First-principles data

Task: estimate the r2SCAN+rVV10 result for CsK2TaPo4 (space group I-42m) (remark: One compound that might be among its lowest competing phases, Ta21Po13 (structure by analogy, space group P6mm, with 136 atoms in its primitive cell), went uncalculated, so the energy above the hull may be too low).
Answer: convex hull distance ΔE$_{hull}$ 22 meV atom⁻¹

Task: estimate the r2SCAN meta-GGA result for Al1 Cu2 Ho6 (space group Immm, #71).
Answer: average energy of a set of vacancies 1.50 eV

Q: What does r2SCAN meta-GGA give for Y3MgPd3 (space group Cmcm)?
A: The mean atoms-in-molecules (AIM) charge on Y is 1.61 e, the mean atoms-in-molecules (AIM) charge on Mg is 1.35 e and the mean atoms-in-molecules (AIM) charge on Pd is -2.06 e.

Q: What does r2SCAN+rVV10 give for Ag1 Au2 Ga1 Te4 (space group I$\bar{4}$2m, #121)?
A: The σ$_{abs}$/V for a small spherical nanoparticle in water at λ = 400–700 nm is 13 μm²/μm³ and the σ$_{abs}$/V for a small spherical nanoparticle in water at λ = 700–1350 nm is 22 μm²/μm³.

Q: What does r2SCAN+rVV10 give for Cs4 H6 Pt1 (space group Im$\bar{3}$m, #229)?
A: The average imaginary part of the interband relative permittivity (800–2500 nm) is 3.2.

Q: What does r2SCAN meta-GGA give for In2 Sc1 Y1 (space group Pmmm, #47)?
A: The cell volume per atom is 24.3 Å^3/atom.

Task: estimate the linear response in r2SCAN result for Zr6ON (space group P-31c).
Answer: electron-phonon coupling parameter λ$_{el}$-ph 0.31

Task: estimate the r2SCAN meta-GGA result for a neutral oxygen vacancy defect in Ba4 Co1 Nb1 O12 Ta2 (space group R$\bar{3}$m, #166) (O-rich conditions).
Answer: ΔE$_{f}$ 6.10 eV

Q: What does r2SCAN meta-GGA give for Ge1 La8 Zn2 (space group C2/m, #12)?
A: The σ$_{abs}$/V for a small spherical nanoparticle in water at λ = 400–700 nm is 16 μm²/μm³ and the σ$_{abs}$/V for a small spherical nanoparticle in water at λ = 700–1350 nm is 3.8 μm²/μm³.

Q: What does r2SCAN meta-GGA give for Sb1 Sc2 Si1 (space group Cmcm, #63)?
A: The Si–Si nearest-neighbor distance is 2.54 Å and the minimum scandium–antimony bond distance d$_{min}$ is 2.82 Å.

Task: estimate the r2SCAN meta-GGA result for ZrAu6Al (space group C2/m).
Answer: N(E$_{F}$) 0.25 per eV per atom

Task: estimate the r2SCAN meta-GGA result for the (023) surface plane of columbite-type stannic oxide (SnO$_{2}$ termination above SnO$_{2}$).
Answer: outward relaxation of surface Sn atoms relative to the slab center -0.24 Å

Task: estimate the r2SCAN+U result for Ag1 Cr1 Cu1 F6 (space group C2/c, #15) (at T = 300 K).
Answer: lattice thermal conductivity κ$_{L}$ of an individual 100 nm crystallite along the a axis 1.4 W/(m·K), intragranular κ$_{lat}$ along the b axis (grain size 100 nm) 1.3 W/(m·K) and phonon thermal conductivity in the c direction inside one 100 nm grain 0.70 W/(m·K)

Task: estimate the r2SCAN meta-GGA result for amorphous Ni$_{50}$Pd$_{50}$ (remark: a learned potential made the glass; some cells are partly ordered; this method failed its lab check).
Answer: κ$_{total}$ at room temperature 12.7 W/(m·K), k$_{e}$ (T = 300 K) 11.9 W/(m·K) and vibrational thermal conductivity κ$_{vib}$ (300 K) 0.79 W/(m·K)

Task: estimate the r2SCAN meta-GGA result for Al1 Cu1 S4 Zn2 (space group I$\bar{4}$, #82) (temperature: 300).
Answer: lattice thermal conductivity along the most conductive direction at room temperature (BTE, r2SCAN) 12.13 W/(m·K), κ$_{L}$ (avg., isotopically pure, 300 K, r2SCAN-BTE) 12.24 W/(m·K), τ$_{4ph}$⁻¹/τ$_{tot}$⁻¹ for heat-carrying modes (r2SCAN-BTE, T = 300 K) 13.6 %, phonon mean free path at 50% cumulative lattice thermal conductivity at room temperature (BTE, r2SCAN) 337.9 nm, r2SCAN phonon thermal conductivity in the a direction at room temperature from Boltzmann transport theory 12.08 W/(m·K) and r2SCAN lattice thermal conductivity κ$_{L}$ in the b direction at room temperature from the phonon Boltzmann equation 12.08 W/(m·K)

Task: estimate the r2SCAN meta-GGA result for Mn3Pd2Au6 (space group C2/m).
Answer: absolute local spin moment on Mn including SOC 4.17 μ_B and total m$_{s}$ (with SOC) 13.38 μB per formula unit

Task: estimate the r2SCAN+rVV10 result for molybdenite (molybdenum(IV) sulfide) (space group P6$_{3}$/mmc, #194) (at T = 600 K).
Answer: median group speed of heat-carrying modes in the direction of best heat conduction 3.3 km/s and median τ of heat-carrying phonons along the κ$_{max}$ direction 15 ps

Task: estimate the r2SCAN meta-GGA result for La5 Sn2 Te2 (space group Cmce, #64).
Answer: crystallographic density D$_{x}$ 6.58 g/cm3, E$_{compound}$ − E$_{competing}$ phases 38 meV atom⁻¹, atomisation energy per atom 4.69 eV per atom and electronic density of states at the Fermi level N(E$_{F}$) 0.75 per eV per atom

Q: What does r2SCAN meta-GGA give for Ag4 Y2 Zn3 (space group Fmmm, #69)?
A: The main component V$_{zz}$ of the EFG tensor at Y is 1.92 ×10²¹ V/m², the quadrupole asymmetry parameter for yttrium is 0.40, the main component V$_{zz}$ of the EFG tensor at Ag is 3.60 ×10²¹ V/m² and the quadrupole asymmetry parameter for silver is 0.96.

Task: estimate the r2SCAN meta-GGA result for Ca1 Mg1 Y1 Zn1 (space group F$\bar{4}$3m, #216).
Answer: calculated E$_{gap}$ 0.00 eV

Task: estimate the r2SCAN meta-GGA result for Ge7 La8 Si1 (space group Cm, #8).
Answer: average distance between Ge and its 2 nearest neighbours 2.696 Å and average distance between Si and its 2 nearest neighbours 2.616 Å

Task: estimate the r2SCAN+SOC result for C1 Cl2 N1 O1 P1 (space group P2$_{1}$/c, #14).
Answer: SOC-corrected r2SCAN band gap 4.02 eV

Task: estimate the r2SCAN meta-GGA result for rock-salt scandium mononitride (space group Fm$\bar{3}$m, #225).
Answer: optical dielectric constant calculated with r2SCAN 10.24
Measurements on ScN (Fm-3m) find an electronic permittivity of 8.3 (film, spectroscopic ellipsometry).

Q: What does r2SCAN meta-GGA give for B on Ga's site next to F on N's site in wurtzite GaN (space group P63mc)?
A: The minimum energy found with respect to the nearest pair for charge +2 and defect–defect distance 3.23 Å is 1.19 eV, the minimum energy found with respect to the nearest pair for charge +2 and defect–defect distance 3.73 Å is 1.12 eV, the minimum energy found with respect to the nearest pair for charge +2 and defect–defect distance 3.74 Å is 1.10 eV and the minimum energy found with respect to the nearest pair for charge +2 and defect–defect distance 4.54 Å is 1.07 eV.